Calculated properties

At the r²SCAN level, K2PdH4 (space group I4/mmm) shows a mean atomic volume of 18 Å^3/atom.
At the PBEsol level, tetragonal Al (space group I4₁/amd) shows a mean atomic volume of 19 Å^3/atom. As measured, Al (Fm-3m) has a volume of 16.60 Å³/atom (diffraction).
According to AM05, wurtzite GaN has a mean atomic volume of 12 Å^3/atom. Experimentally, it has a volume of 11.52 Å³/atom (diffraction).
According to PBE, rhombohedral CdSnF₆ (space group R-3) has a mean atomic volume of 17 Å^3/atom. In the lab, CdSnF6 (R-3) shows a volume of 15.06 Å³/atom (diffraction).
At the RPBE level, tetragonal Nb₂Zr₂CN (space group P4mm) shows a mean atomic volume of 15 Å^3/atom.
According to r²SCAN+rVV10, tetragonal WSCl₄ (space group I4) has a mean atomic volume of 27 Å^3/atom. In the lab, WSCl4 (P-1) shows a volume of 26.27 Å³/atom (diffraction).
At the r²SCAN level, monoclinic MgMn₄Co₂Ni₃ (space group Pm) shows a mean atomic volume of 12 Å^3/atom.
At the r²SCAN level, tetragonal ordered Cs₀.₅Na₀.₅Au (space group P4/mmm) shows a mean atomic volume of 29 Å^3/atom.